Simulation summary

Task: estimate the r²SCAN result for AcMnO$_{2}$S [Cmcm, orthorhombic].
Answer: enthalpy of formation -2.59 eV/atom

Q: What does AM05 give for Hg4ZnSeTe4 [I-4m2]?
A: The enthalpy of formation is -0.23 eV/atom.

Task: estimate the TM result for PbSeSnTe [Pmc2$_{1}$, orthorhombic] (remark: doubtful: it includes the strain energy of another functional's geometry).
Answer: enthalpy of formation -0.40 eV/atom

Q: What does r2SCAN+rVV10 give for CmSbBr$_{6}$ [C2, monoclinic]?
A: The enthalpy of formation is -1.32 eV/atom.

Q: What does r2SCAN+U give for InGaF6 [R-3]?
A: The enthalpy of formation is -2.88 eV/atom.

Q: What does rVV10 give for At$_{2}$BiH [P6$_{3}$/mmc, hexagonal]?
A: The enthalpy of formation is -0.12 eV/atom.

Q: What does GGA-PBEsol give for Hg$_{2}$Se$_{3}$TeZn$_{2}$ [P$\bar{4}$m2, tetragonal]?
A: The enthalpy of formation is -0.38 eV/atom.

Task: estimate the GGA-PBEsol result for TiO [P-62m].
Answer: enthalpy of formation -2.71 eV/atom
In the lab, TiO (phase not stated) shows a formation enthalpy of -543 kJ/mol (298 K).

Q: What does HSE give for Zn7TlInGe7As16 [P1]?
A: The enthalpy of formation is -0.20 eV/atom.

Q: What does DFT-LDA give for Ti2SnSe6 [C2/m] (remark: doubtful: it includes the strain energy of another functional's geometry)?
A: The enthalpy of formation is -0.84 eV/atom.

Q: What does r2SCAN+rVV10 give for Cl$_{6}$Cs$_{2}$Pu [P$\bar{3}$m1, trigonal]?
A: The enthalpy of formation is -2.35 eV/atom.
In experiments on it, the formation enthalpy is -1982 kJ/mol (298.15 K, selected value of the NEA critical review).

Q: What does r²SCAN give for La$_{2}$N$_{2}$Se [C2/c, monoclinic]?
A: The enthalpy of formation is -1.73 eV/atom.

Task: estimate the r²SCAN result for C15 Mo$_{2}$Zr.
Answer: enthalpy of formation -0.13 eV/atom
Experiment gives Mo2Zr (Fd-3m) a formation enthalpy of -17.4 kJ/mol (powder, high-temperature direct synthesis calorimetry).

Q: What does r²SCAN give for MnFe3Al4 [P4/mmm]?
A: The enthalpy of formation is -0.26 eV/atom.

Q: What does GGA-PBEsol give for ScGaCO [R-3m]?
A: The enthalpy of formation is -1.44 eV/atom.

Task: estimate the rev-vdW-DF2 result for HfWSSe3 [P3m1].
Answer: enthalpy of formation -0.91 eV/atom

Task: estimate the r²SCAN result for InSc$_{6}$Zr [P4/mmm, tetragonal].
Answer: enthalpy of formation -0.14 eV/atom

Task: estimate the RPA@PBEsol result for TaWCo3Cu [R3m] (remark: doubtful: it includes the strain energy of another functional's geometry).
Answer: enthalpy of formation 0.07 eV/atom

Q: What does r2SCAN+U give for BaLaFeO4 [I4mm]?
A: The enthalpy of formation is -2.85 eV/atom.

Task: estimate the r²SCAN result for Ca$_{5}$O$_{6}$Sr [C2/m, monoclinic].
Answer: enthalpy of formation -3.17 eV/atom

Q: What does r²SCAN give for CdGeN$_{2}$ [I$\bar{4}$2d, tetragonal]?
A: The enthalpy of formation is -0.10 eV/atom.

Q: What does r²SCAN give for Cr$_{4}$NbV [Pmma, orthorhombic] (superlattice with a 2 + 2 repeat)?
A: The enthalpy of formation is 0.20 eV/atom.

Q: What does r²SCAN give for Cu$_{3}$InPd$_{4}$ [P4/mmm, tetragonal]?
A: The enthalpy of formation is -0.30 eV/atom.

Q: What does GGA-PBEsol give for IrAgCu2Al4 [Cmm2]?
A: The enthalpy of formation is -0.32 eV/atom.